crystal  space group  system  method  remark  result  observed
C12H8FeN10  C2/m  -  r2SCAN+rVV10  -  volume 11.1 Å³ per atom  volume 12.51 Å³/atom (293 K, diffraction)
dithallium triselenide  C2/c  electron carriers  r2SCAN + spin-orbit coupling  The undoped crystal's own electrons and holes change the coefficient by 10 μV/K or more up to 10¹⁸ per cm³ at 900 K, and the second set's often at heavier doping and lower temperature too. Those values hang on the gap, and on giving electrons and holes the same relaxation time. r2SCAN usually makes a gap too narrow. HSE06 gives these bands a gap of 0.97 eV  Seebeck coefficient at 900 K (doping 1e+18 per cm³) -410 μV/K; Seebeck coefficient at 900 K (doping 1e+19 per cm³) -408 μV/K; Seebeck coefficient at 900 K (doping 1e+20 per cm³) -237 μV/K; Seebeck coefficient at 900 K (doping 1e+21 per cm³) -98 μV/K  -